First-principles data

Compound, Space group, System, Functional, Remark, Result, experiment
RbAlSiO4, Pna21, electrons, r²SCAN + spin-orbit coupling, -, largest ratio of power factor to scattering time at 600 K 7.9 ×10¹⁰ W/(m K² s); largest ratio of power factor to scattering time at 900 K 14 ×10¹⁰ W/(m K² s), -
SrEuSi₂N₄, "I4̄, No. 82", -, DFT-r2SCAN, -, magnitude of e²qQ/h at the Eu site 346 MHz; max. NQR freq. (Eu) 104 MHz; principal component of the electric field gradient at the nitrogen site 2.37 ×10²¹ V/m²; EFG asymmetry parameter η at the N site 0.82; magnitude of e²qQ/h at the N site 1.17 MHz; max. NQR freq. (N) 1.12 MHz, -
orthorhombic La₂TiO₅(001)/trigonal CaCd₂As₂(0001), -, -, r²SCAN+rVV10 with HSE06 band edges, -, ΔEv (La₂TiO₅ relative to CaCd₂As₂) -3.17 eV; ΔEc (La₂TiO₅ relative to CaCd₂As₂) 1.02 eV, -
Sc₃CF₃, "R3̄, No. 148", "two-dimensional structure, 1-layer slab", HSE06+D3(BJ), -, density of states within about 0.2 eV of the Fermi energy 0.304 states/eV per atom, -
Mg₃TeSe₂, "Cmcm, No. 63", -, r²SCAN+rVV10, -, ρ 4.46 g/cm³; energy relative to the most stable decomposition products 47 meV/atom; energy of cohesion 3.50 eV per atom, -
Cu2ZnSnS4, I-4, -, DFT-r2SCAN, -, lowest q = 0 optical phonon frequency ν_opt (minus sign if imaginary) 77.14 cm^-1; Tr(κL)/3 at 300 K 9.545 W m-1 K-1; κ_lat ⊥ c at 300 K 9.434 W m-1 K-1; lattice contribution to the c-axis thermal conductivity at 300 K 9.767 W m-1 K-1; isotropic average of the lattice thermal conductivity tensor at 300 K in the absence of isotopic disorder 9.652 W m-1 K-1, "thermal conductivity = 4.72 W/(m K) (300 K), thermal conductivity = 5.1 W/(m K) (single crystal, 295 K, 3-omega method)"
Y₃CuSe₂, "C2/m, No. 12", -, DFT-r2SCAN, -, principal component of the electric field gradient at the copper site -2.59 ×10²¹ V/m²; EFG asymmetry parameter η at the Cu site 0.19; magnitude of e²qQ/h at the Cu site 13.8 MHz; max. NQR freq. (Cu) 6.93 MHz, -
Rb₂YbMgSb₂, "P4̄m2, No. 115", -, r²SCAN+rVV10, -, V/N 36.3 A^3/atom, -
VPt₆Sn, "P4/mmm, No. 123", -, DFT-r2SCAN, -, principal component of the electric field gradient at the vanadium site -3.14 ×10²¹ V/m²; EFG asymmetry parameter η at the V site 0.00; magnitude of e²qQ/h at the V site 3.95 MHz; max. NQR freq. (V) 0.846 MHz; principal component of the electric field gradient at the tin site 2.61 ×10²¹ V/m²; EFG asymmetry parameter η at the Sn site 0.00, -
SrAg₃Zn, "P6₃/mmc, No. 194", -, DFT-r2SCAN, -, Im ε_inter at ħω = 3 eV 4.5; Im ε_inter at ħω = 5 eV 3.4, -
Ag₃TeS₃I, "R3m, No. 160", -, r²SCAN+rVV10 shifted to the HSE06 gap, -, "zero-frequency electronic refractive index 2.66; high-frequency dielectric constant 7.10; refractive index at a wavelength of 589 nm 3.09; long-wavelength refractive-index anisotropy 0.138; 589 nm birefringence 0.148; E_onset (direct absorption, α = 1/μm) 2.10 eV", -
La₂O₂Te, "I4/mmm, No. 139", "Te-site N (N_Te), under the most favorable growth conditions for the defect", r²SCAN with HSE06 band edges, -, energy of defect formation with the Fermi level at the gap centre 2.15 eV, -
Cs₂GdHoSe₄, "P3̄m1, No. 164", -, r²SCAN+rVV10, -, conduction-band effective mass 0.55 m_e, -
ZnWO4, P2/c, +2.4% uniaxial strain along [001], SevenNet-0 (machine-learned potential), -, "strain-induced change in total energy 3.294 meV/atom; σ (uniaxial, tension positive) 3.827 GPa", -
LaPtGe, "Imm2, No. 44", -, DFT-r2SCAN, -, Im ε_inter at ħω = 0.5 eV 22; Im ε_inter at ħω = 0.75 eV 30; Im ε_inter at ħω = 1 eV 22; Im ε_inter at ħω = 1.25 eV 25; Im ε_inter at ħω = 1.5 eV 20; Im ε_inter at ħω = 2 eV 15, -
(301̄) Ba₃Ge₂N₂ surface, "P2₁/m, No. 11", -, DFT-r2SCAN, -, specific surface energy 0.58 J m⁻², -
SrS₃, "P4̄2₁m, No. 113", "neutral S vacancy (V_S), S-rich growth conditions, 2c site at fractional coordinates (0, 0.5, 0.19)", DFT-r2SCAN, -, Δμ_tot 0.0 Bohr magnetons, -
RbLiHgF₆, "P312, No. 149", -, DFT-r2SCAN, -, length of lattice vector a 5.392 angstrom; cell parameter along the c axis 6.174 angstrom; ρ 4.348 g/cm³; mean nearest-neighbor separation 2.112 angstrom, -
Pt on AlN(10-10), -, -, r²SCAN with HSE06 band edges, this method failed its lab check, Schottky barrier height for electrons 3.62 eV; Schottky barrier height for holes 1.98 eV, "Pt on AlN: Schottky barrier for electrons = 0.9 eV (film, 293 K, apparent barrier, ideality factor 5.5, Si-doped n-type, 2 nm GaN cap, forward I-V)"
Pd₁₄AgGe, "Amm2, No. 38", -, DFT-r2SCAN, -, shortest Pd–Ge distance 2.71 angstrom; shortest Pd–Ag distance 2.74 angstrom; first-neighbor distance r(Pd–Pd) 2.74 angstrom, -
Ni₅InSe, "P4/mmm, No. 123", "Se-site S (S_Se), 1/4 substitution", DFT-PBEsol, -, ΔE_sub -0.79 eV, -
Ba₃Y₂O₆, "I4/mmm, No. 139", -, DFT-r2SCAN, -, conduction-band effective mass 1.30 m_e, -
Ti₃N₂, "P3̄m1, No. 164", -, DFT-r2SCAN, -, color coordinate L* 82; CIE a* 0.00; CIELAB b* 3; C* value in CIELAB color space 3, -
KRbHgTe, "F4̄3m, No. 216", -, WC, -, conduction-band effective mass 0.35 m_e, -